DFT results

Task: estimate the DFT (r2SCAN) result for a substitutionally disordered alloy of Cu$_2$Cd$_{0.25}$Mn$_{0.75}$GeS$_4$ (space group Pmn2$_1$, #31).
Answer: average magnitude of the local Mn spin moment (atomic spheres) 4.16 Bohr magnetons

Task: estimate the r2SCAN+rVV10 shifted to the HSE06 gap result for K2SeCl4 (space group I4/mmm).
Answer: zero-frequency electronic refractive index 1.87, high-frequency relative permittivity 3.50, refractive index at 589 nm 1.94, long-wavelength birefringence 0.420, refractive-index anisotropy at 589 nm 0.489 and constringence 18

Task: estimate the r2SCAN+rVV10 result for C$_3$H$_{13}$Cl$_2$N$_3$OPt (space group P-1, #2).
Answer: shortest N–H distance 1.02 Å, shortest H–C distance 1.09 Å, shortest C–O distance 1.24 Å, shortest N–C distance 1.33 Å, shortest N–Pt distance 2.04 Å and shortest Pt–Cl distance 2.32 Å

Task: estimate the r2SCAN+U result for Li$_4$Mn$_3$Cr(PO$_4$)$_4$ (space group Pm, #6).
Answer: convex hull distance ΔE$_{hull}$ 12 meV per atom and density ρ 3.45 g/cm^3

Q: What does r2SCAN+U give for NaCaUCl$_6$ (space group P-31c, #163)?
A: The effective mass of electrons is 3.60 m_0.

Q: What does r2SCAN with HSE06 band edges give for Ni$_{Hf}$ in polar orthorhombic HfO$_2$ (space group Pca2$_1$, #29) (remark: further charges may be stable)?
A: The N$_{unpaired}$ (q = +2) is 0.00, the N$_{unpaired}$ (q = +1) is 1, the N$_{unpaired}$ (q = 0) is 0.00, the N$_{unpaired}$ (q = -1) is 1 and the N$_{unpaired}$ (q = -2) is 2.

Task: estimate the DFT (r2SCAN) result for Cd$_5$OS$_4$ (space group I-4m2, #119).
Answer: electron effective mass in the ab plane 0.16 m_0 and m$_e$*[001] 0.15 m_0

Task: estimate the r2SCAN with HSE06 band edges result for Al$_{Mg}$ in CaMg$_3$(CO$_3$)$_4$ (space group R32, #155) (in the growth that favours it most).
Answer: formation energy for E$_F$ in the middle of the band gap 0.91 eV

Q: What does r2SCAN+rVV10 give for rhombohedral Al$_2$O$_3$ (01-12) covered by W (110) [Im-3m]?
A: The shortest distance across the interface is 2.14 Å and the interface dipole potential is 1.18 eV.

Q: What does r2SCAN+rVV10 give for La$_4$ZrAs$_5$ (space group I4, #79)?
A: The ρλ product along the least favorable axis is 41.0 ×10⁻¹⁶ Ω m².

Task: estimate the DFT (r2SCAN) result for TiMoAs$_2$ (space group P2$_1$/m, #11).
Answer: modulus of rigidity (G) 86 GPa and Young's modulus 216 GPa

Task: estimate the B1WC result for CaAl$_2$O$_4$ (space group P2$_1$/m, #11) (+2.4% uniaxial strain along [100], other dimensions held).
Answer: theoretical bandgap energy 6.57 eV

Task: estimate the r2SCAN shifted to the HSE06 gap result for YBO$_3$ (space group R-3c, #167).
Answer: photon energy hν at the 1 per micron onset of direct absorption 7.14 eV, theoretical excess of the optical onset over the energy gap 0.09 eV, photon energy hν at the 10 per micron onset of direct absorption 8.05 eV, absorption coefficient at 589 nm from direct transitions 0.00 per μm and ideal solar conversion efficiency of a 0.5 micron thick PV cell without phonon-assisted absorption 0.0 %

Q: What does rigid-ion Morse (force field) give for Ba$_3$SrNi$_4$O$_8$ (space group Imm2, #44) (-1% uniaxial strain along [001]) (remark: doubtful: it relaxed to a cell whose proportions differ from the given one's by over 8%)?
A: The V/N is 16.7 Å3/atom.

Task: estimate the r2SCAN+rVV10 result for monoclinic GeAs.
Answer: theoretical bandgap energy 0.65 eV
Experimentally, GeAs (C2/m) has a band gap of 0.8 eV (monoclinic layered, single crystal, 77 K, scanning tunnelling spectroscopy).

Task: estimate the r2SCAN with spin–orbit coupling result for La$_4$PdO$_7$ (space group C2/m, #12) (remark: The undoped crystal's own electrons and holes change the coefficient by 10 μV/K or more up to 10¹⁸ per cm³ at 600 K and up to 10²⁰ at 900 K, and the second set's often at heavier doping and lower temperature too. Those values, of which some even have their sign reversed, hang on the gap, and on giving electrons and holes the same relaxation time. r2SCAN usually makes a gap too narrow. HSE06 gives these bands a gap of 2.17 eV).
Answer: undoped Seebeck coefficient at 600 K -440 uV/K and undoped Seebeck coefficient at 900 K -330 uV/K

Task: estimate the rVV10 result for an isolated sheet of WMo$_2$S$_6$ (space group Cm, #8) (2 layers).
Answer: cleaving energy 0.47 J m⁻²

Task: estimate the DD-RSH-CAM result for H$_{i}$ in Ca$_3$Si$_8$P$_{14}$ (space group P2$_1$/c, #14).
Answer: trap level E$_t$ − E$_v$ (-/+) 1.12 eV and trap depth E$_c$ − E$_t$ (-/+) 0.43 eV

Q: What does DFT (r2SCAN) give for BaCu$_2$Ge$_2$ (space group I4/mmm, #139)?
A: The V/N is 20.1 Å3/atom.

Q: What does r2SCAN with spin–orbit coupling give for In$_4$Te$_3$ (space group Pnnm, #58) (remark: The undoped crystal's own electrons and holes change the coefficient by 10 μV/K or more up to 10¹⁸ per cm³ at 600 K and up to 10¹⁹ at 900 K, and the second set's often at heavier doping and lower temperature too. Those values, of which some even have their sign reversed, hang on the gap, and on giving electrons and holes the same relaxation time. r2SCAN usually makes a gap too narrow. HSE06 gives these bands a gap of 0.44 eV)?
A: The undoped thermopower at 300 K with ∇T along a is -363 uV/K, the undoped thermopower at 600 K with ∇T along a is -288 uV/K, the undoped thermopower at 900 K with ∇T along a is -273 uV/K, the thermoelectric power of the undoped crystal parallel to the b axis at 300 K is 242 uV/K and the thermoelectric power of the undoped crystal parallel to the b axis at 600 K is 84 uV/K.

Task: estimate the DFT (r2SCAN) result for Zr$_5$Te (space group C2/m, #12).
Answer: imaginary part of the interband dielectric function at 0.5 eV 62, imaginary part of the interband dielectric function at 0.75 eV 53, imaginary part of the interband dielectric function at 1 eV 46, imaginary part of the interband dielectric function at 1.25 eV 35, imaginary part of the interband dielectric function at 1.5 eV 31 and imaginary part of the interband dielectric function at 2 eV 23

Q: What does PET-MAD-S 1.6 (machine-learned potential) give for Ba$_2$AgAu$_4$Sb$_3$ (space group P-4m2, #115)?
A: The V/N is 25.9 Å3/atom.

Task: estimate the DFT (r2SCAN) result for AgAlSeS (space group Cc, #9).
Answer: elastic tensor component C$_{44}$ 24.4 GPa, elastic tensor component C$_{55}$ 23.8 GPa, elastic tensor component C$_{66}$ 14.5 GPa, elastic tensor component C$_{15}$ -4.8 GPa, elastic tensor component C$_{25}$ 0.9 GPa and elastic tensor component C$_{35}$ -2.9 GPa

Task: estimate the DFT (r2SCAN) result for Ca$_2$Pd$_2$Si (space group C2/c, #15).
Answer: 450 nm reflectance 52 %, 550 nm reflectance 60 %, 633 nm reflectance 61 % and 650 nm reflectance 61 %